DFT results

## VAl12 (Im-3), (001) surface, 11.3 Å film
r²SCAN+rVV10 results
remark: doubtful: the cells may be in different spin or electronic states, so their differences needn't come from the stated change
γ_surf: 1.33 J m-2

## Ca3Ni2O6 (calcium nickel oxide) (I4/mmm, no. 139)
Meep, on r²SCAN results
365 nm extinction ratio as a wire-grid polarizer: 5.9 dB
TM transmittance of the wire-grid polarizer at 365 nm: 71 %

## Zr4BiAs2P (P-6m2, no. 187)
DFT (r2SCAN) results
average Bader charge of Zr: 1.59 e
average Bader charge of Bi: -1.20 e
average Bader charge of As: -1.77 e
average Bader charge of P: -1.63 e

## Sc6Ge2SiSe3 (C2/m, no. 12)
DFT (r2SCAN) results
average interband dielectric loss factor ε″ over the 800–2500 nm band: 16

## cubic calcium sulfide (100)/rhombohedral Ba2NF (10-14)
r²SCAN+rVV10 results
separation work: 0.922 J m-2
closest atomic contact across the interface: 2.46 angstrom
interface dipole potential step ΔV: 2.02 eV

## BaYIn2 intermetallic (P4/mmm, no. 123)
WC results
mean density of states in a window of roughly ±0.2 eV centred on E_F: 0.718 states/eV per atom
Fermi velocity averaged over the Fermi surface: 4.218 10⁵ m/s

## HgBeZnTe3 (mercury beryllium zinc telluride) (P3m1, no. 156)
DFT-PBEsol results
hole effective mass m_h* harmonically averaged over directions: 0.168 m0
G_VRH: 22.12 GPa
E_Hill: 57.67 GPa
elastic constant C11: 77.22 GPa
elastic constant C12: 31.45 GPa

## CoTa2O6 (P321)
r²SCAN+U results
in-plane (ab) electron effective mass: 15 m0
electron effective mass along the c axis: 1.3 m0

## ScSiBi4 (P-1)
r²SCAN+rVV10 results
ΔE_f: -0.23 eV/atom

## SrPd4Sb12 (strontium palladium antimonide) (Im-3, no. 204)
r²SCAN+rVV10 results
ΔE_f: -0.34 eV/atom

## Na2CuSi4O10 (P-1)
DFT (r2SCAN) results
energy separation to the next valence band of the same spin: 0.16 eV

## MgAg8Sn2 (C2/m)
DFT (r2SCAN) results
d_NN(Ag–Ag): 2.86 angstrom
nearest-neighbour Ag–Sn distance: 2.87 angstrom
nearest-neighbour Mg–Ag distance: 2.92 angstrom

## Cu2Se (copper selenide) (C2/m, no. 12), lattice fixed to that of Cu2Te
rVV10 results
lowest optical phonon frequency at Γ (imaginary shown as negative): 13.27 1/cm

## ZrVCu2Ga4 intermetallic (P4mm, no. 99)
HSE12s results
volume per atom: 15.3 Å3/atom

## TiPtSi (titanium platinum silicide) (Pnma, no. 62), (210) facet, outermost layer Si, subsurface Ti
DFT (r2SCAN) results
γ_surf: 1.89 J m-2

## Ti8Bi2Te (titanium bismuth telluride) (C2/m, no. 12)
DFT (r2SCAN) results
(ρλ)_max (worst transport axis): 81.9 ×10⁻¹⁶ Ω m²
transport spin polarization P_t: 35 %

## Li3MgGeP3 (P2_1/m, no. 11), NM calculation
DFT (r2SCAN) results
volume per atom: 18.6 Å3/atom

## Ag2CoNiAl4 intermetallic (P4mm, no. 99), lattice fixed to that of Ru2CoNiAl4
DFT-PBEsol results
polycrystalline transverse sound velocity: 3.166 km s⁻¹
Debye characteristic temperature from elastic data: 457.5 K

## Co3OF5 (P-1, no. 2)
r²SCAN+U results
energy above the convex hull: 43 meV/atom
ρ_calc: 4.72 g/cm3

## LaMg4Zn2 intermetallic (Cmmm, no. 65)
DFT (r2SCAN) results
plasma frequency: 4.92 eV
Fermi velocity v_F (rms): 6.23 ×10⁵ m/s
electrical resistivity times electron MFP: 13.8 ×10⁻¹⁶ Ω m²
minimum plasma energy ħω_p: 4.21 eV
maximum plasma frequency: 5.59 eV
ρ_0λ along the best axis: 10.4 ×10⁻¹⁶ Ω m²

## ZrCu7In5 intermetallic (Imm2, no. 44)
DFT (r2SCAN) results
imaginary dielectric function ε_2 (interband only) at 3 eV: 21
imaginary dielectric function ε_2 (interband only) at 5 eV: 6.6

## MnAg5Sb2 (Pmm2)
DFT (r2SCAN) results
maximum local magnetic moment: 4.24 μ_B
saturation magnetic polarisation J_s: 0.00 T
modulus of the electron spin polarization P(E_F): 0.00 %
magnetic energy difference ΔE = E_other − E_FM (lowest-energy other order): -56 meV per magnetic atom

## cubic indium phosphide (110) covered by cubic silver oxide (110)
r²SCAN+rVV10 with HSE06 band edges results
valence band offset E_v(Ag2O) − E_v(InP): -0.0556 eV
conduction band offset E_c(Ag2O) − E_c(InP): -0.407 eV

## Rh4IrPt3 intermetallic (C2/m, no. 12)
DFT (r2SCAN) results
elastic stiffness constant C46: 1.8 GPa

## LuInSi2O7 (C2)
TPSSh results
theoretical electronic band gap: 4.77 eV

## NaCm(SO4)2 (P-1, no. 2)
hybrid DFT (HSE06) results
theoretical electronic band gap: 6.97 eV

## MnIrCu2 intermetallic (I4/mmm, no. 139)
SevenNet-0 (machine-learned potential) results
remark: without LO-TO splitting
maximum zone-center phonon frequency (no LO-TO splitting): 213 1/cm

## YPd3 intermetallic (P6_3/mmc, no. 194)
DFT (r2SCAN) results
volume per atom: 17.3 Å3/atom
measured: YPd3 (Pm-3m): volume = 16.74 Å³/atom (diffraction)

## Rb2LiSb (rubidium lithium antimonide) (Cmcm, no. 63)
r²SCAN+rVV10 shifted to the HSE06 gap results
long-wavelength limit of the optical refractive index n_∞: 2.45
optical dielectric constant: 6.01
real refractive index (589 nm): 3.14
static electronic birefringence: 0.061
Δn at 589 nm: 0.088
photon energy at which the direct absorption coefficient reaches 1 μm⁻¹: 1.65 eV

## Sc3Ru5Si2 (P4/mbm)
DFT (r2SCAN) results
ΔE_f: -0.69 eV/atom

## BaCu3O4 (Cmmm)
PBEsol+DMFT results
long-time d-shell moment in the paramagnet (maximum over sites): 0.459 μ_B
largest instantaneous d-electron local moment: 0.909 μ_B
quasiparticle mass enhancement factor m*/m_b: 3.131

## PdTeSe (P3m1)
r²SCAN+rVV10 results
Pd 4d projected DOS at the Fermi level (states/eV per Pd atom): 0.30
Te 5s projected DOS at the Fermi level (states/eV per Te atom): 0.030
Te 5p projected DOS at the Fermi level (states/eV per Te atom): 0.52
Se 4p projected DOS at the Fermi level (states/eV per Se atom): 0.37